Simulation summary

| crystal | space group | system | functional | remark | result | expt. |
|---|---|---|---|---|---|---|
| hexagonal SrO | P6₃/mmc | - | HSE06 | - | V/N 17.0 Å³ per atom | SrO (Fm-3m): volume = 17.01 Å³/atom (diffraction) |
| orthorhombic Pd₇Se₄ | P2₁2₁2 | - | r2SCAN | without LO-TO splitting | highest-frequency Γ mode without LO–TO splitting 258 cm^-1 | - |
| monoclinic Li₃YBr₆ | C2/c | - | r2SCAN+rVV10 | - | electron density-of-states effective mass 2.8 mₑ; effective density of states in the conduction band at room temperature 1.2e+20 cm^-3; energy distance from the lowest conduction band to the next 0.06 eV; hole effective mass mh* 2.0 mₑ; hole density-of-states effective mass 3.1 mₑ; effective density of states in the valence band at room temperature 1.4e+20 cm^-3 | - |
| tetragonal Ba₂Nd₂In₂H | I4̄ | - | a learned potential, on a structure that the potential relaxed and DFT didn't | - | mean atomic volume of the structure optimised with a machine-learned potential and not with DFT 31.76 Å³ per atom; MLIP formation energy (MLIP-relaxed structure, no DFT relaxation) -0.427 eV atom⁻¹; MLP-predicted formation energy with respect to competing phases for a structure relaxed by the MLP only, without DFT 73 meV/atom | - |
| Ba2AuZn | P4/mmm | - | r2SCAN | - | (ρλ)_max (worst transport axis) 12.4 ×10⁻¹⁶ Ω m² | - |
| rhombohedral Li₈Zn₂Ge₃ | R3̄c | - | r2SCAN | - | width of the hyperbolic region 0.36 eV; ⟨ε2^inter⟩ (800–2500 nm) 2.5 | - |
| tetragonal MgZrCoRh | P4mm | - | r2SCAN | - | rhodium electric field gradient (Vzz) -4.26 ×10²¹ V/m²; electric field gradient asymmetry η at the rhodium nucleus 0.00 | - |
| alpha-NdB₃O₆ | - | hole carriers | HSE06 | - | S at carrier concentration 1e+18 cm⁻³ and T = 600 K 747 μV/K; S at carrier concentration 1e+19 cm⁻³ and T = 600 K 548 μV/K; S at carrier concentration 1e+20 cm⁻³ and T = 600 K 352 μV/K; S at carrier concentration 1e+21 cm⁻³ and T = 600 K 166 μV/K | - |
| tetragonal NbNi₁₄Sb | P4/mmm | - | r2SCAN | - | Ni–Ni nearest-neighbor distance 2.45 Å; dNN(Nb–Ni) 2.54 Å; dNN(Ni–Sb) 2.54 Å | - |
| ScZrN | P-6m2 | - | PBEsol | - | elastic tensor component C33 227.3 GPa; elastic tensor component C44 35.41 GPa; isotropically averaged Drude plasma energy 2.232 eV; in-plane Drude plasma frequency 2.600 eV; ωp ∥ c 1.195 eV; mean ρ0 × λ over crystal directions 32.71 10⁻¹⁶ Ω m² | - |
| triclinic Bi₆MgNb₃O₁₈ | P1 | - | r2SCAN shifted to the HSE06 gap | - | computed energy difference ΔE (absorption onset minus band gap) 0.18 eV; energy at which direct absorption first reaches 10 per micrometre 4.59 eV; direct optical absorption coefficient α at λ = 589 nm 5.7 per μm; ideal PCE at 0.5 μm absorber thickness (direct transitions only) 22.2 % | - |
| Y6CTe3Se2 | C2/m | - | r2SCAN+rVV10 | - | volume-normalised absorption cross-section of a small spherical particle in water over 400–700 nm 14 μm²/μm³; volume-normalised absorption cross-section of a small spherical particle in water over 700–1350 nm 13 μm²/μm³ | - |
| SrCu2O3 | Cmmm | (111) surface, ending in O over Cu | r2SCAN | - | outward relaxation of surface O atoms relative to the slab center -0.25 Å | - |
| Ti3IrPd2 | P4/mmm | - | r2SCAN | - | avg. Bader charge (Ti) 1.36 e; avg. Bader charge (Ir) -1.62 e; avg. Bader charge (Pd) -1.23 e | - |
| hexagonal ZrCu₂Ga | P6₃/mmc | - | MS0 | doubtful: it includes the strain energy of another functional's geometry | heat of formation -0.43 eV atom⁻¹ | - |
| TiWFe4 | F-43m | - | r2SCAN | - | ωp 3.67 eV; RMS Fermi velocity 2.41 ×10⁵ m/s; bulk resistivity × electron mean free path 9.76 ×10⁻¹⁶ Ω m²; spin polarization of the current -12 % | - |
| tetragonal ordered In₀.₅Al₀.₅Te | I4/mcm | - | LDA | doubtful: it includes the strain energy of another functional's geometry | heat of formation -0.31 eV atom⁻¹ | - |
| rhombohedral ordered CsMg₀.₅Cd₀.₅Br₃ | R3̄m | - | r2SCAN+rVV10 shifted to the HSE06 gap | - | energy at which direct absorption first reaches 1 per micrometre 3.99 eV; computed energy difference ΔE (absorption onset minus band gap) 0.33 eV; energy at which direct absorption first reaches 10 per micrometre 5.26 eV; direct optical absorption coefficient α at λ = 589 nm 0.00 per μm; ideal PCE at 0.5 μm absorber thickness (direct transitions only) 0.0 % | - |
| SbPS4 | P-1 | Sb vacancy, site 2i at 0.09 0.5 0.32, in the growth that favours it most | r2SCAN+rVV10 with HSE06 band edges | - | defect formation energy ΔHD,q (q = +1, EF = EV) 0.29 eV; defect formation energy ΔHD,q (q = 0, EF = EV) 1.32 eV; defect formation energy ΔHD,q (q = -1, EF = EV) 1.94 eV; defect formation energy ΔHD,q (q = -3, EF = EV) 5.52 eV | - |
| triclinic C₂₈H₁₆Cd₂N₄O₈ | P1̄ | - | r2SCAN+rVV10 | - | shear modulus G 10.0 GPa; Young's modulus of elasticity 26.8 GPa; Poisson's ratio ν 0.34; volumetric mass density 2.13 g/cm^3; bulk modulus 12.7 GPa; universal elastic anisotropy index 13 | - |
| Zr3Se | Pnma | - | r2SCAN | - | volume-normalised absorption cross-section of a small spherical particle in water over 400–700 nm 13 μm²/μm³; volume-normalised absorption cross-section of a small spherical particle in water over 700–1350 nm 4.2 μm²/μm³ | - |
| tetragonal LaRhAl₄Si₂ | P4/mmm | - | r2SCAN | - | λe-ph 0.45; share of the total EPC constant due to the three lowest-frequency phonon branches 32 %; SC transition temperature (Tc) 0.75 K; anisotropic superconducting transition temperature 0.92 K; Tc (McMillan) 0.93 K; superconducting transition temperature from the Allen–Dynes formula 0.94 K | - |
| trigonal germanium dioxide (101̄0)/monoclinic bismuth dioxide (100) interface | - | - | r2SCAN+rVV10 | - | work of interfacial separation 1.24 J/m^2; minimum distance across the interface d_min 1.74 Å; interface dipole Δ 1.55 eV | - |
| Y3NiIr | C2/m | - | r2SCAN | - | imaginary part of the dielectric constant due to interband transitions at 0.5 eV 73; imaginary part of the dielectric constant due to interband transitions at 0.75 eV 49; imaginary part of the dielectric constant due to interband transitions at 1 eV 32; imaginary part of the dielectric constant due to interband transitions at 1.25 eV 25; imaginary part of the dielectric constant due to interband transitions at 1.5 eV 22; imaginary part of the dielectric constant due to interband transitions at 2 eV 18 | - |
| trigonal FeCo₂ | P3̄m1 | - | r2SCAN | - | free-carrier plasma energy without interband screening 7.45 eV; lowest plasmon energy 8.78 eV; −ε1/ε2 at 633 nm 0.16; fraction of incident sunlight absorbed by an opaque specimen 34 %; visible light transmittance of a 10 nm film 27 %; width of the hyperbolic region 0.00 eV | - |
| triclinic C₁₃H₁₁ClO₄ | P1̄ | - | r2SCAN+rVV10 | - | electron occupation of the 2p subshell per carbon atom 2.7; VBM-referenced center of mass of the occupied C 2p partial DOS -5.11 eV; electron occupation of the 1s subshell per hydrogen atom 0.7; VBM-referenced center of mass of the occupied H 1s partial DOS -5.35 eV; electron occupation of the 2p subshell per oxygen atom 4.5; VBM-referenced center of mass of the occupied O 2p partial DOS -4.13 eV | - |
| rhombohedral KNbO3 | R3m | +0.75% shear strain between [11-20] and [1-100] | HSE06 | - | computed bandgap energy 3.87 eV | - |
| rhombohedral RbBrF₂ | R3̄m | under biaxial strain of -0.75% in the (0001) plane | vdW-DF-cx | - | lowest q = 0 optical phonon frequency ν_opt (minus sign if imaginary) 82.86 cm^-1 | - |
| triclinic Ba₁₃Mg₂ | P1̄ | - | r2SCAN | - | heat of formation 0.00 eV atom⁻¹ | - |
| orthorhombic V₃MoFe₂ | Cmmm | - | r2SCAN | - | dNN(V–Fe) 2.55 Å; dNN(V–Mo) 2.57 Å | - |
| Ag2BiF5 | Pnma | - | HSE06 | - | computed bandgap energy 4.55 eV | - |
| CuScZrSe4 | Imma | - | r2SCAN | - | √⟨u_a²⟩ of Cu at 298 K 0.109 Å; root mean square displacement (RMSD) of Cu along the crystallographic b axis at 298 K 0.117 Å; u_rms,∥c(Cu, 298 K) 0.111 Å; √⟨u_a²⟩ of Sc at 298 K 0.100 Å; root mean square displacement (RMSD) of Sc along the crystallographic b axis at 298 K 0.094 Å; u_rms,∥c(Sc, 298 K) 0.096 Å | - |